With r²SCAN, we obtain for tungsten diarsenide [Cmc2₁] a heat of formation of -0.01 eV/atom. Calculations on Bi₂Sn₂S₅ [P3̄m1] with HSE06+D3 yield a heat of formation of -0.41 eV/atom. Calculations on TaTiRu₁₀ [Imm2] with GGA-PBEsol yield a heat of formation of -0.10 eV/atom. Calculations on Zr8Ta [I4/mmm] with r²SCAN yield a heat of formation of 0.12 eV/atom. Calculations on CaCu5-type ThCo₅ with r²SCAN yield a heat of formation of -0.04 eV/atom. In the lab, ThCo5 (P6/mmm) shows a formation enthalpy of -102 kJ/mol (by direct synthesis calorimetry). Calculations on Sr₃In₄Ga₂ [C2/m] with r²SCAN yield a heat of formation of -0.54 eV/atom. With r²SCAN, we obtain for ZrTaB₄ [P6/mmm] a heat of formation of -0.89 eV/atom. Calculations on Ba₂GaTaO₆ [Fm3̄m] with GGA-PBEsol yield a heat of formation of -2.84 eV/atom. With SevenNet-l3i5 (machine-learned potential), we obtain for ZrAuCu4 [P6/mmm] a heat of formation of -0.10 eV/atom. With r²SCAN, we obtain for LiCa₆NiGe₂O₁₂ [R32] a heat of formation of -2.56 eV/atom. Calculations on a chemically disordered alloy of Ga₀.₈₆₇Ir₀.₁₃₃As [F4̄3m] with r²SCAN yield a heat of formation of -0.33 eV/atom. With r²SCAN, we obtain for Na₄Cu₆Mg₂As₄SeS₁₂ [I4̄2m] a heat of formation of -0.63 eV/atom. With r²SCAN, we obtain for Pu₂Ir₃Al [R3̄m] a heat of formation of -0.86 eV/atom. With r²SCAN+rVV10, we obtain for RbCdAs [P4/nmm] a heat of formation of -0.54 eV/atom. Calculations on BaCo₂Si [Pmmn] with MACE-MPA-0 (machine-learned potential) yield a heat of formation of -0.23 eV/atom. Calculations on BaPd5 [P6/mmm] with r²SCAN yield a heat of formation of -0.36 eV/atom. Calculations on Ti₆RuAl [C2/m] with r²SCAN yield a heat of formation of -0.29 eV/atom. With r²SCAN+rVV10, we obtain for Ac₄N₂Te₂S [C2/m] a heat of formation of -1.97 eV/atom. With r²SCAN, we obtain for indium monobromide [Cmcm] a heat of formation of -0.77 eV/atom. In the lab, it shows a formation enthalpy of -0.9084 eV/atom (298.15 K). With r²SCAN, we obtain for YTl₂BiS₄ [P2/m] a heat of formation of -1.14 eV/atom. Calculations on PdAuO₂ [C2/m] with r²SCAN yield a heat of formation of -0.34 eV/atom. Calculations on BeCuAgGeTe₄ [I4̄] with GGA-PBEsol yield a heat of formation of -0.08 eV/atom. Calculations on Cs₅LiY₆Se₁₂ [P321] with r²SCAN+rVV10 yield a heat of formation of -2.01 eV/atom. With GGA-PBEsol, we obtain for Zr₂Al₃ [Cmcm] a heat of formation of -0.47 eV/atom. In experiments on Zr2Al3 (Fdd2), the formation enthalpy is -270 kJ/mol (Knudsen effusion).